DFT results

revTPSS predicts that AgAuTe4 (space group P2/c) has a bulk elastic modulus of 35 GPa. When it is measured, the bulk modulus is 41.1 GPa (low-pressure monoclinic P2/c, single crystal, 300 K, high-pressure XRD).
GGA-PBEsol gives orthorhombic Ge2N2O (space group Cmc2_1, #36) (-2% axial strain in the [010] direction) a lowest zone-center optical phonon frequency (negative if imaginary) of 136.5 cm^-1, an average high-frequency dielectric constant of 4.127 and a direction-averaged n(0) of 2.031. Experimentally, Ge2N2O (phase not stated) has a refractive index of 1.8 (film, GeO2 layer nitrided by long ammonia anneal).